Computed values

* FrCsAt2 (P4/mmm): SCAN+rVV10 mixing enthalpy with respect to Pm-3m FrAt and Pm-3m CsAt 1.003 meV atom⁻¹
* CsSbS6 (P21/c): r2SCAN+rVV10 band center ε_3p − E_VBM of occupied S states -3.16 eV
* BaScCuTe3 (Cmcm): r2SCAN (remark: without LO-TO splitting) ω_max(Γ) 212 cm^-1
* VCrAlC (P-6m2): r2SCAN ΔEf -0.4 eV per atom
* Y5Mg5Fe4Al12Si6 (P4/mmm): r2SCAN V/N 18 Å^3/atom; vs observed: volume = 17.44 Å³/atom (296 K, diffraction)
* Sc2Pt3Cu4 (C2/m): r2SCAN imaginary part of the dielectric constant due to interband transitions at 0.5 eV 51, imaginary part of the dielectric constant due to interband transitions at 0.75 eV 44, imaginary part of the dielectric constant due to interband transitions at 1 eV 34, imaginary part of the dielectric constant due to interband transitions at 1.25 eV 22, imaginary part of the dielectric constant due to interband transitions at 1.5 eV 18, imaginary part of the dielectric constant due to interband transitions at 2 eV 17
* TaVRuAl (F-43m), 99Ru Mössbauer parameters: r2SCAN Ru Mössbauer shift δ (w.r.t. Ru metal) -0.14 mm/s, quadrupole coupling eQV_zz at the Ru site 0.00 mm/s
* Sc2Se5O13 (P-1): HSE06 calculated VBM–CBM gap 4.5 eV